Computed values

crystal & symmetry & case & method & volume [Å³ per atom] & measured \\
\hline
HfPbO4 & Pmmm & - & PBEsol & 13.3 & - \\
orthorhombic Ca3MgO4 & Cmmm, #65 & -0.8% uniaxial deformation along [001] & r²SCAN+D3(BJ) & 12.5 & - \\
rhombohedral K2LiMoCl6 & R-3m, #166 & - & r²SCAN+U+rVV10 & 24.5 & - \\
trigonal InTiO & P321, #150 & - & r2SCAN & 16.1 & - \\
AlYZn4 & P6/mmm & - & optPBE-vdW & 18.0 & - \\
K3Ag3BiP & R3m & - & r²SCAN+D3(BJ)-ATM+SOC & 28.5 & - \\
monoclinic C24H28EuLiN8S4 & C2, #5 & - & r²SCAN+rVV10 & 10.8 & - \\
cubic YMgCu2 & Fm-3m, #225 & - & r2SCAN & 18.1 & - \\
Fe3Pt & Immm & - & r2SCAN & 12.9 & Fe3Pt (Pm-3m): volume = 12.97 Å³/atom (diffraction) \\
trigonal TaNbC2 & P-3m1, #164 & - & r2SCAN & 13.1 & - \\
monoclinic Zr3Zn4In2 & C2/m, #12 & - & r2SCAN & 18.7 & - \\
Ag6MnCl12 & R-3 & - & r²SCAN+rVV10 & 22.3 & - \\
monoclinic C4H14Cl4N2Pd & P21/c, #14 & - & r²SCAN+rVV10 & 10.2 & volume = 10.59 Å³/atom (293 K, diffraction) \\
Tl2O & P63/mmc & - & r²SCAN+rVV10 & 22.5 & Tl2O (R-3m): volume = 22.51 Å³/atom (diffraction) \\
Sr2B2S5 & P1 & - & r²SCAN+rVV10 & 24.8 & - \\
triclinic AuInSe2 & P-1, #2 & - & r²SCAN+rVV10 & 26.8 & - \\